First-principles data

Formula, Symmetry, System, experiment, Functional, Remark, Result
MgLaPdAg, No. 160, -, -, r²SCAN-L, -, density of states within about 0.2 eV of the Fermi level 0.570 states/eV per atom; mean Fermi velocity 5.034 10⁵ m/s
Hg3Ge17, No. 227, -, -, r²SCAN+rVV10, -, shear modulus 48 GPa; Young's modulus 117 GPa
MnPdAu, P1, -, -, r2SCAN, -, volume 15.9 Å³/atom
tetragonal Ga2AsP(100) [zincblende (110)] grown on cubic AlP(110), -, -, -, r²SCAN+rVV10 with dielectric-dependent hybrid r²SCAN band edges, not checked against measurements, valence offset (film less substrate) 1.08 eV; conduction offset (film less substrate) 0.38 eV
LaBiS, No. 139, -, -, r²SCAN+rVV10, -, formation energy -1.72 eV/atom
Y8CuSe4S3, No. 166, -, -, r2SCAN, -, absorption of a small sphere in water (400 to 700 nm) 34 μm²/μm³; absorption of a small sphere in water (700 to 1350 nm) 9.9 μm²/μm³
Bi2O3, P-3m1, -, "Bi2O3 (alpha, monoclinic, P21/c): bulk modulus 85.4 GPa (powder, 300 K, high-pressure synchrotron XRD)", SevenNet-0 (machine-learned potential), -, bulk modulus 111 GPa
CsGa2H3P2O10, No. 14, -, -, r2SCAN, -, hole mass (at 19° from c) 3.0 m_e; hole mass (at 19° from the normal to the bc plane) 6.7 m_e; hole mass (along b) 12 m_e
Sc8InS4, No. 87, -, -, "r²SCAN, from the optical spectrum", -, plasma energy of the free electrons 1.99 eV
Zr5Pb3Se, No. 193, "S on the Se site (S_Se), 1 in 4", -, r2SCAN, -, density of states within about 0.4 eV of the Fermi level 0.482 states/eV per atom
Cd4ZnS5 (11-20) surface, No. 160, "Cd4ZnS5-terminated, with Cd4ZnS5 beneath", -, r2SCAN, -, surface energy 0.43 J/m2
CeRh3B2, No. 191, -, -, r2SCAN, -, nearest neighbours (Rh–B) 2.20 Å; nearest neighbours (Ce–Ce) 3.05 Å